Values from experiment

Researchers measured KCrO2 (rhombohedral, R-3m, hexagonal axes, Z = 3, powder) and found that its cell volume is 140.5 Å³, or 11.71 Å³ per atom.
When PuFe2 (Fd-3m, Z = 8, X-ray diffraction) is measured, the cell volume is 371.9 Å³, or 15.49 Å³ per atom.
When Mg2TiO4 (spinel, Fd-3m, Z = 8, polycrystal, quenched from 900 C) is measured, the cell volume is 601.4 Å³, or 10.74 Å³ per atom.
Researchers measured InTm (CsCl type, Pm-3m, Z = 1) and found that its cell volume is 52.27 Å³, or 26.14 Å³ per atom.